Computed values

[DFT-r2SCAN] AlB2-type TiB2 [P6/mmm], at 4.5 GPa: phonon-limited resistivity at 300 K = 6.5 μΩ cm; vs lab value: TiB2 (P6/mmm) at ambient pressure: resistivity = 6.7 μΩ cm (single crystal, 298 K, 16.5 and 90 deg to growth axis)
[DFT-PBEsol] monoclinic WSnNa₆O₈ [P2, No. 3], neutral Sn(Na) (site 1 of 6), 32-atom host supercell: mean outward shift of the defect site's first shell of neighbours = -0.049 Å, largest shift of a host atom = 0.184 Å
[DFT-r2SCAN] orthorhombic In₂Te₃O₉ [Pnma, No. 62]: density = 6.13 g/cm³, energy above competing phases = -29 meV/atom, cohesive energy = 4.04 eV/atom
[a learned potential, quasi-harmonic to first order, on a structure that the potential relaxed and DFT didn't] trigonal ordered Rb₀.₅K₁.₅PdC₂ [P3m1, No. 156]: mean linear thermal expansion at 300 K by a learned potential = 19.8 10⁻⁶/K, mean Grüneisen parameter at 300 K by a learned potential = 1.16, thermal pressure coefficient at 300 K by a learned potential = 1.68 MPa/K, thermal expansion along a at 300 K by a learned potential = 32.5 10⁻⁶/K, thermal expansion along b at 300 K by a learned potential = 32.5 10⁻⁶/K, thermal expansion along c at 300 K by a learned potential = -5.5 10⁻⁶/K
[r2SCAN+rVV10] tetragonal MgCa₃Se₄ [P4/mmm, No. 123]: volume = 24.5 Å³/atom
[DFT-r2SCAN] trigonal Al₄V₈C₃N [P3̄m1, No. 164]: volume = 11.7 Å³/atom
[an independent-particle absorption spectrum (r2SCAN, shifted to HSE06's gap)] orthorhombic ordered Cs₀.₅Li₀.₅O [Cmcm, No. 63]: electronic permittivity by independent particles = 2.44, long-wave birefringence by independent particles = 0.140, long-wave refractive index by independent particles = 1.56, Abbe number = 37.8, spread of the onset of absorption between polarisations = 0.43 eV, theoretical height of the onset of absorption above the band gap = 0.22 eV
[r2SCAN+rVV10] orthorhombic AgBaBr₃ [Cmcm, No. 63]: net moment = 0.00 μB/atom
[DFT-r2SCAN] tetragonal Ru₅CoZr₂B₂ [P4/mbm, No. 127]: density = 9.68 g/cm³, cohesive energy = 6.53 eV/atom, states at Fermi level = 0.41 per eV per atom
[PBEsol, at 300 K with vibrations] orthorhombic SnAuNa [Pnma, No. 62]: volume at 300 K with vibrations by PBEsol = 23.47 Å³ per atom; vs lab value: volume = 22.83 Å³/atom (diffraction)
[r2SCAN+rVV10] rhombohedral barium hexafluorostannate [R3̄, No. 148]: net moment = 0.00 μB/atom
[DFT-PBE] hexagonal PdLaSb [P6₃/mmc, No. 194], without spin polarization: energy of formation = -1.13 eV/atom
[r2SCAN+rVV10] tetragonal vanadyl arsenate [P4/n, No. 85] (remark: without LO-TO splitting): top optical phonon = 1014 cm-1
[DFT-r2SCAN] Pt [Fm-3m]: volume = 15.3 Å³/atom; vs lab value: volume = 15.08 Å³/atom (diffraction)
[r2SCAN+rVV10] hexagonal Ni₂SbTe₂ [P6₃/mmc, No. 194]: net moment = 0.00 μB/atom
[DFT-r2SCAN] tetragonal ReTa₄Sb₄ [I4/m, No. 87]: shear modulus = 43 GPa, Young's modulus = 108 GPa
[DFT-r2SCAN] ThCr2Si2-type Co₂LaSi₂ [I4/mmm, No. 139]: net moment = 0.00 μB/atom
[r2SCAN+D3(BJ)] tetragonal ordered Cd₀.₂₅Mg₀.₂₅Zn₀.₅Se [P4̄2m, No. 111]: mean electron mass = 0.14 m_e
[DFT (LDA)] half-Heusler titanium cobalt antimonide, +1.2% (001) biaxial strain: hole mass (harmonic mean over directions) = 0.777 m_e; vs lab value: unstrained TiCoSb (half-Heusler C1b, F-43m): hole mass = 1.9 m_e (single crystal, heavy holes, ARPES)
[r2SCAN+D3(BJ)] trigonal Sn₂GeSe₆ [P3̄1m, No. 162], 2D slab, 1L nanosheet: cleavage energy = 0.29 J/m2
[DFT-PBE] wurtzite boron nitride: elastic Debye temperature = 1892 K; vs lab value: Debye temperature = 1460 K (w-BN (wurtzite))
[PET-OMAD-S (machine-learned potential)] YAl2 [Fd-3m]: longitudinal speed of sound in a polycrystal = 6.101 km/s, transverse speed of sound in a polycrystal = 3.737 km/s, elastic Debye temperature = 454.2 K; vs lab value: Debye temperature = 473 K (MgCu2 type, calorimetric, specific heat)
[optB86b-vdW] orthorhombic BaTe₂S [Cmcm, No. 63]: energy of formation = -0.99 eV/atom
[DFT-r2SCAN] rhombohedral NaSbB₂O₆ [R3̄, No. 148]: volume = 10.7 Å³/atom
[DFT-r2SCAN] cubic Al₁₂ZrMg₁₂Ca₄ [I4̄3m, No. 217]: volume = 20.6 Å³/atom
[DFT-r2SCAN] rhombohedral Y₄PbGe₃O₁₄ [R3̄m, No. 166] (remark: or more): hole mass in the heaviest direction = 50 mₑ
[DFT-PBE] orthorhombic CuAgF₇ [Imma, No. 74]: theoretical band gap = 0.00 eV
[DFT-r2SCAN] rhombohedral ordered Ge₀.₅Si₀.₅C [R3m, No. 160]: energy of formation = 0.26 eV/atom
[r2SCAN] Cu2O, doped with 10^20.2 cm⁻³ K, grown at 950 °C with anion share 0 and 10^−1 bar of hydrogen, annealed at 400 °C (remark: hydrogen from H2 or its compound with the anion, whichever gives it the lower chemical potential): acceptor level = 0.145 eV
[DFT-PBEsol] CaZn2Sb2 [P-3m1], -1% biaxial strain in the (0001) plane: density of states within about 0.2 eV of the Fermi level = 0.037 states/eV per atom, energy relative to the unstrained cell = 1.632 meV/atom, mean in-plane stress, positive in tension = -1.101 GPa
[DFT-r2SCAN] rhombohedral Cr₃Fe₂MgO₈ [R3̄m, No. 166]: energy of formation = -2.25 eV/atom
[DFT-PBEsol] half-Heusler IrTiSb [F4̄3m, No. 216]: energy of formation = -0.81 eV/atom